[r²SCAN] BaCuTiSe3 (Cmcm): magnetization = 0.083 T
[r²SCAN] Sc₄GeC₂ (Cmcm, no. 63): magnetization = 0.065 T, Fermi-level spin polarization = 75 %
[r²SCAN] Y₂ScCu₂ (P4/mbm, no. 127): magnetization = 0.18 T, Fermi-level spin polarization = 13 %
[r²SCAN+rVV10] Ba₃TiAs₃ (Cmce, no. 64): magnetization = 0.047 T, Fermi-level spin polarization = 43 %
[r²SCAN] Ti₂FeCo₂IrAl₂ (P4̄m2, no. 115): magnetization = 0.035 T, Fermi-level spin polarization = 17 %
[r²SCAN] Ba₆Zn₂Al (Immm, no. 71): magnetization = 0.016 T, Fermi-level spin polarization = 6 %
[r²SCAN+U] CaAgMnCl₆ (P3̄1c, no. 163): magnetization = 0.22 T, Fermi-level spin polarization = 100 %
[r²SCAN+rVV10] Cs4OsH6 (Im-3m): magnetization = 0.018 T, Fermi-level spin polarization = -71 %
[r²SCAN+U] K2Mn3(SO4)3(OH)2·2H2O (Cmc21): magnetization = 0.17 T
[r²SCAN] YAu₂(SO₄)₄ (C2/m, no. 12): magnetization = 0.037 T
[r²SCAN] GdMnSi (P4/nmm): magnetization = 1.55 T, Fermi-level spin polarization = -11 % [lab value: saturation moment per atom 1.667 μB (magnetisation)]
[r²SCAN] Sr2NiZn2As3 (P63/mmc): magnetization = 0.018 T, Fermi-level spin polarization = -59 %
[r²SCAN] K₃GdTe₂O₉ (P6₃/mmc, no. 194): magnetization = 0.36 T
[r²SCAN+rVV10] Sc3In3UTe8 (R-3m): magnetization = 0.058 T, Fermi-level spin polarization = 73 %
[r²SCAN] LiBaNpF8 (I-4): magnetization = 0.13 T
[r²SCAN+U+rVV10] CuZn9O10 (P1): magnetization = 0.00 T, FM stabilisation energy against the most favourable competing order = -0.6 meV per magnetic atom
[r²SCAN+U] Ba₃LaTi₄O₁₂ (P4/mmm, no. 123): magnetization = 0.046 T, Fermi-level spin polarization = 87 %
[r²SCAN] CuZnPdF₆ (P3̄1c, no. 163): magnetization = 0.11 T
[r²SCAN+U] NiTcF₆ (R3̄, no. 148): magnetization = 0.12 T
[r²SCAN] ScTi2 (Pmmn): magnetization = 0.041 T, Fermi-level spin polarization = 4 %
[r²SCAN] Sc₄CoCu₂Al (R3̄m, no. 166): magnetization = 0.001 T, Fermi-level spin polarization = -14 %
[r²SCAN+U] Sr3Co2WO9 (C2/m): magnetization = 0.26 T
[r²SCAN] Co₄Ni₄Ir (I4/mmm, no. 139): magnetization = 1.31 T, Fermi-level spin polarization = -67 %
[r²SCAN] FeNi₉Ga₂ (P4/mmm, no. 123): magnetization = 0.64 T, Fermi-level spin polarization = -47 %
[r²SCAN+U] SrLa₂Mn₃O₉ (P3̄c1, no. 165): magnetization = 0.73 T, Fermi-level spin polarization = 100 %
[r²SCAN] Ni8RuPt2 (P-1): magnetization = 0.77 T, Fermi-level spin polarization = -63 %
[r²SCAN] Fe2Sb3Se (Pm): magnetization = 0.007 T, Fermi-level spin polarization = -35 %
[r²SCAN] SrIr2Sb2 (P4/nmm): magnetization = 0.028 T, Fermi-level spin polarization = 23 %
[r²SCAN+U] NiSO4 (Cmcm): magnetization = 0.00 T, FM stabilisation energy against the most favourable competing order = -10 meV per magnetic atom
[r²SCAN+U] RbAgNpBr₆ (P3̄1c, no. 163): magnetization = 0.099 T
[r²SCAN] Fe₁₂As₅ (R32, no. 155): magnetization = 1.51 T, Fermi-level spin polarization = -39 %
[r²SCAN+U] EuCrO₃ (Pnma, no. 62): magnetization = 1.25 T, Fermi-level spin polarization = 80 %